DFT results

| compound | symmetry | system | method | remark | result | measured |
|---|---|---|---|---|---|---|
| NaLiUS$_{3}$ | No. 11 | - | HSE06 | - | computed lowest direct bandgap 2.57 eV | - |
| C$_{6}$H$_{8}$Na$_{2}$O$_{11}$S$_{2}$ | No. 2 | - | r2SCAN+rVV10 | - | electron m* at 16° relative to [110] 2.9 m_0; m$_{e}$* along [1−10] 6.9 m_0 | - |
| Immm LiC(101) on C2/m In2Ge2O7(110) | - | - | r2SCAN+rVV10 | - | work of separation 0.974 J/m^2; minimum interfacial distance 1.81 Å; interface dipole barrier -1.30 eV | - |
| (0001)-oriented La$_{2}$Pt$_{6}$Al surface | No. 164 | - | BEEF-vdW, on RPBE's structures | - | H adsorption energy (BEEF-vdW) 0.06 eV | - |
| Ga$_{2}$Al$_{3}$P$_{4}$As | No. 44 | - | PET-OMAD-S (machine-learned potential) | without LO-TO splitting | highest Γ-point phonon frequency 453 cm-1 | - |
| Cu2ZrTe2S | C2/m | - | r²SCAN | - | modulus of rigidity (G) 21.0 GPa; E 53.6 GPa; Poisson ratio (ν) 0.28; density ρ 5.80 g cm⁻³; B 38.0 GPa; universal anisotropy index A^U 0.52 | - |
| Im-3m W(100) with an I-42d SiO$_{2}$(001) (distorted by relaxation) overlayer | - | - | r2SCAN+rVV10 | this method missed its lab check | bulk static ε$_{r}$ of the film material along the surface normal 4.02; bulk ε$_{∞}$ of the film material along the surface normal 2.21 | - |
| Mg$_{2}$Fe$_{6}$Ni$_{6}$As$_{7}$ | No. 174 | double counting: fixed, bands: r2scan, kelvin: 600 | r2SCAN+DMFT at 600 K with a fixed double counting | - | minimum of the magnetic-ion character at the VBM and at the CBM (DMFT, 0 if gapless or if the gap is set by a wide band) 0.00 % | - |
| BaNpO4(OH)·H2O | P-1 | - | r²SCAN | - | O–H nearest-neighbor distance 0.97 Å; Np–O nearest-neighbor distance 1.88 Å; Ba–O nearest-neighbor distance 2.66 Å | - |
| Mg$_{6}$SeTe$_{5}$ | No. 146 | ε$_{biax}$ = +1% in the (10-10) plane | HSE06 | - | lowest zone-centre optic mode frequency (negative when imaginary) 43.88 cm-1 | - |
| MgZnO$_{2}$ | No. 187 | uniaxial strain ∥ [1-100]: +2.4%, transverse dimensions constant | LDA | - | computed electronic band gap 1.32 eV | MgZnO2 (alloy, P63mc): band gap 4.5 eV (film) |
| Sc6MgIn5 | Immm | - | r²SCAN | - | Sc 3d projected DOS at the Fermi level (states/eV per Sc atom) 0.95; In 5s projected DOS at the Fermi level (states/eV per In atom) 0.014; In 5p projected DOS at the Fermi level (states/eV per In atom) 0.14 | - |
| Li4PdH5 | I4/m | - | r²SCAN | - | formation energy -0.38 eV atom⁻¹ | - |
| Na$_{3}$Co(AsO$_{4}$)(CO$_{3}$) | No. 4 | - | r2SCAN+U | - | m*$_{DOS}$ (electrons) 12 m_0; conduction band effective density of states N$_{c}$ at room temperature 1e+21 cm^-3; CB1–CB2 separation within the CBM spin channel 0.00 eV; effective hole mass for density of states calculations 19 m_0; valence-band effective DOS at room temperature 2e+21 cm^-3; valence-band separation E$_{v1}$ − E$_{v2}$ within the VBM spin channel 0.03 eV | - |
| theta-aluminum oxide | - | pair made of an O vacancy defect and F at the O position | HSE06 | - | metastable transition level ε(3+/2+) measured from the VBM 3.29 eV; metastable transition level ε(3+/2+) measured down from the CBM 3.28 eV; metastable transition level ε(2+/1+) measured from the VBM 2.33 eV; metastable transition level ε(2+/1+) measured down from the CBM 4.23 eV | - |
| Ba$_{2}$InGa$_{2}$Sb$_{4}$ | No. 12 | - | r2SCAN+rVV10 | - | mean atomic volume 30.6 Å³ per atom | - |
| HgZn3SSe3 | P3m1 | - | PBEsol | without LO-TO splitting | highest Γ-point phonon frequency 310 cm-1 | - |
| MgBe2As2 | P-3m1 | - | r²SCAN | - | hull distance 0.0 meV atom⁻¹; energy of cohesion 3.45 eV atom⁻¹; density ρ 4.02 g cm⁻³ | - |
| Ba$_{2}$Gd$_{2}$Co$_{4}$O$_{11}$ | No. 10 | - | r2SCAN+U | - | Ba 5d projected DOS at the Fermi level (states/eV per Ba atom) 0.003; Gd 5d projected DOS at the Fermi level (states/eV per Gd atom) 0.008; Gd 4f projected DOS at the Fermi level (states/eV per Gd atom) 0.002; Co 3d projected DOS at the Fermi level (states/eV per Co atom) 0.17; O 2p projected DOS at the Fermi level (states/eV per O atom) 0.11 | - |
| Cs$_{2}$Hg$_{2}$TeS$_{2}$ | No. 38 | - | HSE06 | - | computed electronic band gap 2.79 eV | - |
| V$_{2}$TaSi$_{2}$ | No. 127 | - | r²SCAN | - | mean atomic volume 13.9 Å³ per atom | - |
| Cs$_{4}$RbAgO$_{2}$Te | No. 123 | - | r²SCAN | - | average electron effective mass 0.53 m_0 | - |
| (10-11)-oriented Ta$_{4}$Nb$_{3}$ surface | No. 166 | terminated by half a plane of Nb, with Nb and Ta beneath | r²SCAN | - | perpendicular relaxation of the outermost niobium atoms away from the slab's central plane -0.35 Å | - |
| antiperovskite rubidium auride oxide | - | Cd at the Au position, 1 out of 7 | HSE06 | doubtful: it includes the strain energy of another functional's geometry | substitution energy 1.37 eV | - |
| CdScSbS | No. 160 | keeping the CdInSbS lattice | MACE-MPA-0 (machine-learned potential) | - | B$_{0}$ 31 GPa | - |
| Zr$_{2}$V$_{2}$CN$_{3}$ | No. 65 | - | PET-OMat-S (machine-learned potential) | - | mean atomic volume 10.9 Å³ per atom | - |
| 2H-molybdenum diselenide | - | - | AM05 | it relaxed far from the starting structure; from a calculation that gave no moduli | second-order elastic constant C$_{11}$ 100 GPa; second-order elastic constant C$_{12}$ 20.9 GPa; second-order elastic constant C$_{13}$ 0.1 GPa; second-order elastic constant C$_{33}$ 0.3 GPa; second-order elastic constant C$_{44}$ 0.1 GPa; second-order elastic constant C$_{66}$ 39.8 GPa | C11 191 GPa (single crystal, micro-Brillouin light scattering), C12 49 GPa (single crystal, micro-Brillouin light scattering), C33 54.9 GPa (femtosecond pump-probe), C44 18.8 GPa (single crystal, micro-Brillouin light scattering), C66 71 GPa (single crystal, micro-Brillouin light scattering) |
| Zr$_{5}$CoSb$_{3}$ | No. 193 | - | r²SCAN | - | number of electrons in occupied 4d states per Zr atom 3.3; centre of gravity of the occupied Zr 4d states with respect to the Fermi energy -2.08 eV; number of electrons in occupied 3d states per Co atom 7.8; centre of gravity of the occupied Co 3d states with respect to the Fermi energy -2.25 eV; number of electrons in occupied 5s states per Sb atom 1.5; centre of gravity of the occupied Sb 5s states with respect to the Fermi energy -10.32 eV | - |
| La$_{5}$Si$_{2}$BO$_{13}$ | No. 6 | - | r2SCAN+SOC | - | hole-band spin splitting 0.00 meV; conduction band spin-splitting energy 0.00 meV | - |
| CsBS$_{2}$ | No. 167 | - | r2SCAN+rVV10 | - | number of electrons in occupied 5p states per Cs atom 6.0; occupied Cs 5p band center relative to the valence band maximum -7.57 eV; number of electrons in occupied 2p states per B atom 2.3; number of electrons in occupied 3p states per S atom 4.6; occupied S 3p band center relative to the valence band maximum -2.20 eV | - |
| GdCoPbSi$_{2}$ | No. 39 | - | PBEsol+DMFT | - | maximum long-time d-shell magnetic moment in the paramagnetic phase 0.090 μ_B; max. d-shell μ$_{inst}$ 1.331 μ_B; quasiparticle mass enhancement 1/Z 1.118 | - |
| BaLa2Ni9 | R-3m | - | r²SCAN | - | elastic stiffness constant C$_{11}$ 160 GPa; elastic stiffness constant C$_{12}$ 96.0 GPa; elastic stiffness constant C$_{13}$ 78.9 GPa; elastic stiffness constant C$_{33}$ 183 GPa; elastic stiffness constant C$_{44}$ 37.1 GPa; elastic stiffness constant C$_{14}$ 9.1 GPa | - |